rock-salt rubidium fluoride | PBEsol | orientation-averaged shear modulus G 14.5 GPa | polycrystalline elastic modulus E 37.2 GPa | Poisson coefficient ν in the isotropic approximation 0.286 | elastic tensor component C11 59.9 GPa | elastic tensor component C12 13.6 GPa | elastic tensor component C13 13.6 GPa [lab value: shear modulus 12.7 GPa (single crystal, Voigt-Reuss-Hill average of single-crystal constants), Young's modulus 33.35 GPa (NaCl structure, polycrystal, 298 K, Voigt-Reuss-Hill average of single-crystal constants, from single-crystal elastic constants), Poisson's ratio 0.299 (rock salt, 295 K, Hill average of single-crystal constants, ultrasonic pulse), C11 57 GPa (rock salt, single crystal), C12 12.5 GPa (rock salt, single crystal)]
PtGdSb [F-43m, cubic] | r2SCAN and HSE06 | static dielectric constant 17.4
Sr3PbSeS3 [P4/mmm] | G₀W₀@r2SCAN, with spin-orbit coupling where it matters, averaged at 300 K, over all directions | ⟨m_h*⟩ (G₀W₀) 0.17 m_0
orthorhombic Y(CO3)(OH) | r2SCAN | electron effective mass m_e* along the c direction 3.8 m_0 | conduction-band effective mass along a 4.4 m_0 | electron effective mass along [010] 11 m_0